We ran hybrid DFT (HSE06) on Fr₂LiPS₄ (space group Fddd) and found that its theoretical E_g is 3.89 eV.

We ran hybrid DFT (HSE06) on LaMo₂O₈Rb (space group P4/nnc) and found that its theoretical E_g is 5.55 eV.

When C38H24Co2N6O10 (space group P-1) is calculated with hybrid DFT (HSE06), the theoretical E_g is 3.33 eV.

We ran vdW-DF2 on BrIO₄Sr₂Y₂ (space group P4mm) ((2+2) SL) and found that its theoretical E_g is 2.49 eV.

We ran DFT (r2SCAN) on Co₄IrTi (space group F4̄3m) (+1.2% uniaxial strain parallel to [001]) (remark: doubtful) and found that its theoretical E_g is 0.00 eV.

When GeAs (space group C2/m) is calculated with hybrid DFT (HSE06), the theoretical E_g is 1.79 eV. When GeAs (C2/m) is measured, the band gap is 0.8 eV (monoclinic layered, single crystal, 77 K, scanning tunnelling spectroscopy).

We ran hybrid DFT (HSE06) on Cl₈NpPbTl₂ (space group P2/m) and found that its theoretical E_g is 2.36 eV.

We ran hybrid DFT (HSE06) on CeSnTe₄Tl₂ (space group P2/m) and found that its theoretical E_g is 0.00 eV.

We ran WC on As₃B₄Sb (space group P4̄3m) and found that its theoretical E_g is 0.94 eV.

We ran hybrid DFT (HSE06) on Sr3BN3 (space group P63/m) and found that its theoretical E_g is 1.59 eV.

When AlB₂GaP₄ (space group Pm) is calculated with DD-r2SCANH, the theoretical E_g is 1.26 eV.

We ran hybrid DFT (HSE06) on CaCl₄F₄Sr₃ (space group P4mm) and found that its theoretical E_g is 7.15 eV.

We ran evGW0@r2SCAN on Ag2CdSnSTe3 (space group Cm) (Cm order with 50% unlike pairs) and found that its theoretical E_g is 0.54 eV.

When Cd₂CoO₄ (space group P2₁/c) is calculated with r2SCAN+U, the theoretical E_g is 0.94 eV.

We ran WC on BaPd₂Zn₅ (space group Immm) (constrained to the BaPd₂Al₅ lattice) and found that its theoretical E_g is 0.00 eV.

When HfMn₁₂ (space group C2) is calculated with DFT (r2SCAN), the theoretical E_g is 0.00 eV.

When La6As2Te3Se (space group C2/m) is calculated with r2SCAN+rVV10, the theoretical E_g is 0.00 eV.

When BaOPoZn (space group P6₃mc) is calculated with DD-r2SCANH, the theoretical E_g is 2.24 eV.

When MnPd₆W (space group P4/mmm) is calculated with DFT (r2SCAN), the theoretical E_g is 0.00 eV.

We ran hybrid DFT (HSE06) on Bi₂Pb₃Se₆ (space group R3̄m) and found that its theoretical E_g is 0.88 eV.

We ran DFT (r2SCAN) on As₄Nb₂Sr₃ (space group R3̄m) and found that its theoretical E_g is 0.00 eV.

We ran r2SCAN+D3 on Cd₄I₃P₂ (space group Pbca) and found that its theoretical E_g is 2.00 eV.

When HfO₄Zr (space group I4̄m2) (ε_biax = +1.5% in the (001) plane, all other strains zero) is calculated with hybrid DFT (HSE06), the theoretical E_g is 5.55 eV.

We ran DFT (r2SCAN) on GeHfIrLi (space group F4̄3m) (applied [001]–[110] shear of +1.5%) and found that its theoretical E_g is 1.39 eV.

When InMgZn (space group P6̄2m) (constrained to the MgZnAl lattice) is calculated with r2SCAN-L, the theoretical E_g is 0.00 eV.

We ran hybrid DFT (HSE06) on Cl₆Cs₃InRb₂ (space group C2/m) and found that its theoretical E_g is 4.21 eV.

We ran DFT (r2SCAN) on B₃Pd (space group P4/mmm) and found that its theoretical E_g is 0.00 eV.

When BaAu2HfTe4 (space group I222) is calculated with DFT (r2SCAN), the theoretical E_g is 1.40 eV.

When FeCo6 (space group R-3m) is calculated with DFT (r2SCAN), the theoretical E_g is 0.00 eV.

When MoS2-type N₂Re is calculated with DFT (r2SCAN), the theoretical E_g is 0.00 eV.

We ran HISS on Cu₆GePd (space group P6̄m2) and found that its theoretical E_g is 0.00 eV.

We ran HSE06@PBE on ferroelectric orthorhombic O₂Zr and found that its theoretical E_g is 5.89 eV. Experiment gives O2Zr (phase not stated) a band gap of 5.8 eV (gate oxide).